Calculated properties

With WC, we obtain for YCuS2 (P2/m) a calculated bandgap of 1.1 eV. With mBEEF, we obtain for TiNi2Pt (P4/mmm) a calculated bandgap of 0.0 eV. Calculations on RhAg4 (I4/m) (+2.4% uniaxial strain along [001]) with HISS yield a calculated bandgap of 0.0 eV. With HSE06, we obtain for Fr2FeS2 (Ibam) a calculated bandgap of 2.3 eV. With HSE06, we obtain for CuAuK$_4$As$_2$ (C2/m) a calculated bandgap of 1.7 eV. Calculations on lithium gallate (Pna2$_1$) (using the r²SCAN-relaxed structure) with DD-r2SCANH with spin-orbit coupling yield a calculated bandgap of 6.8 eV. As measured, LiGaO2 (Pna21) has a band gap of 5.6 eV (powder, optical band gap). Calculations on ZrPd2O6 (P-31m) with vdW-DF-cx yield a calculated bandgap of 1.0 eV. With r²SCAN, we obtain for ordered RuAl$_{0.5}$Ga$_{0.5}$ (P4/mmm) a calculated bandgap of 0.0 eV. Calculations on U$_2$BaCs$_2$O$_7$ (I4/mmm) with HSE06 yield a calculated bandgap of 3.7 eV. Calculations on GeSi3 (Pmmn) with HSE06 yield a calculated bandgap of 1.1 eV. Calculations on Ca4ZnSe5 (R3m) with r2SCAN+rVV10 yield a calculated bandgap of 2.0 eV. With r²SCAN, we obtain for Pd12InSn3 (P4/mmm) a calculated bandgap of 0.0 eV.